When InSiTe₃ (P3̄1m) (under uniaxial strain of -2.4% in the [11̄00] direction) is calculated with HSE06+D3, the lattice constant a is 6.936 Å, the lattice constant c is 7.332 Å, the density is 5.630 g/cm³, the mean distance to the nearest neighbour is 2.550 Å, the shortest distance from In to its first shell of neighbours is 2.964 Å and the longest distance from In to its first shell of neighbours is 3.014 Å.
We ran r2SCAN+rVV10 on Zn₂MgTe₃ (Cc) and found that its electron mass (at 8° from [101]) is 0.15 m_e and its electron mass (across that direction) is 0.16 m_e.
We ran r2SCAN on Zr₃Ca₄BaRb₆O₁₄ (C2/m) and found that its net moment is 0.0 μB per atom.
When Bi₂GeSe₄ (R3̄m) is calculated with r2SCAN+rVV10 shifted to the HSE06 gap, the refractive index at 589 nm (across c) is 6.58 and the refractive index at 589 nm (along c) is 5.47.
When a neutral Zr vacancy defect in Ga₃Ti₂Zr₃ (P6₃/mcm) (under zirconium-rich conditions) is calculated with r2SCAN, the unrelaxed formation energy is 3.87 eV and the change of net moment is 0.9 μB.
We ran r2SCAN on Al₆Ga₅Ag (C2/m) and found that its resistivity times mean free path along worst axis is 8.35 ×10⁻¹⁶ Ω m².
When the (110) facet of NbHf₂CN₂ (I4mm) (11.2 Å thick) is calculated with r2SCAN+SOC, the computed band gap is 0.0 eV.
We ran HSE06 on CaMnRhP2 (I-4m2) (-0.5% uniaxial strain along [100]) and found that its lowest optical phonon at the zone centre (negative if imaginary) is 181.9 cm⁻¹.
When C₁₂H₁₃IN₂O₄ (P2₁) is calculated with r2SCAN+rVV10, the mean electron mass is 3.80 electron masses.
We ran r2SCAN+U on Al₂FeTeO₈ (Cmmm) and found that its Curie Weiss temperature is -23 K.
We ran HSE06 on NaCu2TeCl8 (P-1) and found that its sizes of the largest moments within atomic spheres (Cu) is 0.36 μB.
We ran PBEsol on ZnHg₂Sn₂Se₅ (I4̄m2) (remark: doubtful: the gap is so narrow that the bands may be inverted) and found that its hole mass (harmonic mean over directions) is 1.474 m_e.
We ran r2SCAN on Al₄Pt₂LaSi (P4/nmm) and found that its reflectance (450 nm) is 45 %, its reflectance (550 nm) is 46 %, its reflectance (633 nm) is 45 % and its reflectance (650 nm) is 46 %.
When OsOBr2 (Immm) is calculated with rVV10, the lowest optical phonon at the zone centre (negative if imaginary) is 82.49 cm⁻¹.
We ran r2SCAN+rVV10 on amorphous Ge₁₉Si₂₂As₂₉Se₃₀ (at.%) (remark: a learned potential made the glass) and found that its mean Born charge (As) is -0.52 e, its mean Born charge (Ge) is 1.53 e, its mean Born charge (Se) is -1.68 e and its mean Born charge (Si) is 1.79 e.
We ran r2SCAN on Ir₃Zr₂Si₄ (Cmce) and found that its states at Fermi level with spin-orbit coupling is 0.28 per eV per atom and its cohesive energy with spin-orbit coupling is 6.41 eV/atom.
We ran r2SCAN on Ti3Ni5 (P4/mmm) and found that its resistivity times mean free path along worst axis is 36.4 ×10⁻¹⁶ Ω m².
We ran r2SCAN on Pt₈PdRh₄ (C2/m) and found that its plasma frequency is 5.51 eV, its rms Fermi velocity is 3.67 ×10⁵ m/s, its resistivity times mean free path is 7.00 ×10⁻¹⁶ Ω m², its lowest plasma frequency is 5.03 eV, its highest plasma frequency is 5.78 eV and its resistivity times mean free path along best axis is 6.38 ×10⁻¹⁶ Ω m².
When NiCo₂Ru₃WTi (I2₁2₁2₁) (at 2 gigapascals) is calculated with MACE-MPA-0 (machine-learned potential), the volume is 13 Å³ per atom.
We ran r2SCAN on PaRuAsH (P4/nmm) and found that its quadrupole coupling size (As) is 15.5 MHz, its highest NQR line (As) is 7.75 MHz, its field gradient Vzz (H) is -0.07 ×10²¹ V/m², its field gradient's asymmetry (H) is 0.00, its quadrupole coupling size (H) is 0.0050 MHz and its highest NQR line (H) is 0.0038 MHz.
When AlRh₃La₂ (R3̄m) is calculated with r2SCAN, the shear modulus is 41.7 GPa, the Young's modulus is 112 GPa, the Poisson ratio is 0.34, the density is 8.86 g/cm³, the hydrostatic bulk modulus is 115 GPa and the universal anisotropy index is 1.5.
When Pt₄RhNi₄ (I4/mmm) is calculated with r2SCAN, the resistivity times mean free path along worst axis is 8.25 ×10⁻¹⁶ Ω m² and the spin polarisation of current is 35 %.
When GaNi₉B₈ (Cmcm) is calculated with r2SCAN (remark: metallic, and in good metals electrons carry most of the heat), the bulk over shear modulus is 2.55, the longitudinal sound speed is 7.16 km/s, the transverse sound speed is 3.63 km/s, the mean sound speed is 4.07 km/s, the Debye temperature is 595 K and the minimum lattice thermal conductivity is 1.9 W/(m K).
When Pt₄CrCa₂Ge₃ (P4̄m2) is calculated with r2SCAN, the largest spin moment within a sphere is 3.26 μB.
We ran an optimally tuned hybrid with spin-orbit coupling on Ruddlesden-Popper barium orthostannate (I4/mmm) and found that its computed band gap is 5.0 eV.
We ran PBEsol on GaAuCu₂S₄ (I4̄2m) and found that its computed band gap is 0.0 eV.
When PtNi₁₄V (P4/mmm) is calculated with r2SCAN, the computed band gap with spin-orbit coupling is 0.00 eV.
When CoCu₃O₆ (Cmmm) is calculated with r2SCAN+U, the log moment slope with log volume is 0.32 and the hydrostatic bulk modulus is 180 GPa.
When ZrFe2 (Fd-3m) is measured, the saturation moment per atom is 1.153 μB (single crystal, 4.2 K, saturation magnetization). When C15 ZrFe2 (Fd-3m) is calculated with r2SCAN, the net moment is 1.1 μB per atom.
When AlNiRuTi (P4mm) is calculated with OFR2, the density of states within about 0.2 eV of the Fermi level is 0.351 states/eV per atom and the mean Fermi velocity is 3.886 10⁵ m/s.
We ran r2SCAN on RuPtBaO₆ (P312) and found that its net moment is 0.2 μB per atom.
When a Ba vacancy defect in Cu₂SrBaSe₂F₂ (P4mm) (in the growth regime where the defect forms most readily) is calculated with r2SCAN with HSE06 band edges (remark: further charges may be stable), the formation energy with Fermi level at valence band top (charge -2) is 2.17 eV.